Compound & Space group & Case & Functional & Remark & Result & lab value \\
\hline
C22H18 & P-1 & - & r²SCAN+rVV10 shifted to the HSE06 gap & - & onset of direct absorption at 1 per μm 4.56 eV; theoretical onset above band gap 0.05 eV; onset of direct absorption at 10 per μm 4.59 eV; direct absorption at 589 nm 0.00 per μm; efficiency of an ideal solar cell 0.5 μm thick by direct absorption 0.0 % & - \\
C18H32Cl2N2O4 & P-1 & - & r²SCAN+rVV10 & - & theoretical band gap 1.8 eV & - \\
Ca2Zr3Ge4 & P41212 & - & r2SCAN & - & formation energy -0.8 eV per atom & - \\
Ti2Ni2GaSb & I-42d & Ni vacancy, in the growth that favours it most & r²SCAN with HSE06 band edges & - & formation energy with Fermi level at valence band top (charge +3) 1.17 eV; formation energy with Fermi level at valence band top (charge +2) 1.07 eV; formation energy with Fermi level at valence band top (charge +1) 1.14 eV; formation energy with Fermi level at valence band top (charge 0) 1.35 eV & - \\
TiMnCoGa & Pmmm & - & r2SCAN & - & magnetic moment 0.0 μB per atom & - \\
LiAlB14 & Imma & calculated at 600 K & r2SCAN & - & isochoric heat capacity 4.37 MJ/(m³ K) & - \\
Y8PtTe4Se3 & R-3m & - & r²SCAN+rVV10 & - & mean Bader basin volume (Y) 16.5 Å³; mean Bader basin volume (Pt) 37.4 Å³; mean Bader basin volume (Te) 40.2 Å³; mean Bader basin volume (Se) 32.8 Å³ & - \\
Pm-3m LiTl(100) on top of Pbca PdS2(001) & - & - & r²SCAN+rVV10 & - & shortest distance across 2.33 Å; interface dipole -1.99 eV & - \\
Na2MgPb (001) & P4/nmm & - & r2SCAN & - & surface energy 0.5 J/m² & - \\
perovskite KMgF3 & Pm-3m & - & rev-vdW-DF2 & - & bulk modulus 71 GPa & bulk modulus = 71.2 GPa (cubic perovskite, high-pressure synchrotron powder x-ray diffraction) \\
BaNp2F8 & C2/m & - & r²SCAN shifted to the HSE06 gap & - & refractive index at 589 nm (at 30° from c) 1.60; refractive index at 589 nm (at 18° from a) 1.64; refractive index at 589 nm (along b) 1.65 & - \\
Na2PbNiF6 & C2/m & - & r²SCAN+U & - & distance to the next valence band of its spin 0.11 eV & - \\
MnPd3Cu4 & R-3m & double counting: fixed, bands: pbesol, kelvin: 600 & PBEsol+DMFT at 600 K with a fixed double counting, paramagnetic & - & paramagnet's gap by DMFT 0.0 eV; paramagnet's largest lasting local moment along one axis by DMFT 4.00 μB; largest instantaneous local moment along one axis by DMFT 4.09 μB & - \\
MnGa2Br8 & C2/m & - & r²SCAN+U+rVV10 & - & elastic constant (C11) 18.3 GPa; elastic constant (C12) 9.9 GPa; elastic constant (C13) 5.4 GPa; elastic constant (C22) 10.9 GPa; elastic constant (C23) 5.5 GPa; elastic constant (C33) 39.6 GPa & - \\
LiLa2Pt4Si3 & P-4m2 & - & r2SCAN & - & plasma frequency 3.88 eV; rms Fermi velocity 4.84 ×10⁵ m/s; resistivity times mean free path 17.0 ×10⁻¹⁶ Ω m²; lowest plasma frequency 2.38 eV; highest plasma frequency 4.44 eV; resistivity times mean free path along best axis 13.1 ×10⁻¹⁶ Ω m² & - \\
NaPbMgCl6 & P-31c & - & r²SCAN+rVV10 & - & electron density of states mass 1.1 m_e; effective density of conduction states at 300 K 3.1e+19 per cm³; distance to the next conduction band of its spin 0.00 eV; distance to the conduction bottom of the other spin 4.63 eV; hole mass 8.6 m_e; hole density of states mass 12 m_e & - \\
NaTlTe2 & P-6m2 & - & r²SCAN+rVV10 & - & absorption of a small sphere in water (400 to 700 nm) 10 μm²/μm³; absorption of a small sphere in water (700 to 1350 nm) 4.9 μm²/μm³ & - \\
YMn2C2 & I4/mmm & spins alternating (110) planes & TASK & - & theoretical band gap 0.0 eV & - \\
Zn2SeS & R3m & S vacancy & HSE06 & further charges may be stable & transition level above valence band (+2/0) 1.35 eV; transition level below conduction band (+2/0) 1.26 eV; transition level above valence band (0/-2) 2.42 eV; transition level below conduction band (0/-2) 0.19 eV & - \\
TiZnGa & P-6m2 & - & optPBE-vdW & - & resistivity times mean free path, ρλ (in the basal plane) 44.92 10⁻¹⁶ Ω m²; resistivity times mean free path, ρλ (along c) 9.285 10⁻¹⁶ Ω m² & - \\
TiTa2O6 & C2/m & - & r²SCAN+U & - & formation energy -3.1 eV per atom & - \\
half-Heusler ScPdSb & - & - & r2SCAN & signs depend on the cell's orientation & ions' part of the Pockels coefficient (r41) -0.82 pm/V & - \\
AgCuCdSiSe4 & I-4 & N_{Se}, growth conditions giving the lowest defect formation energy & r²SCAN with HSE06 band edges & further charges may be stable & formation energy with Fermi level in mid gap 2.98 eV & - \\
NbSn2 (001) & I4/mmm & slab thickness = 4.6 Å & r2SCAN & - & theoretical band gap 0.0 eV & bulk NbSn2 (Fddd): band gap = 0 eV (a metal, no gap) \\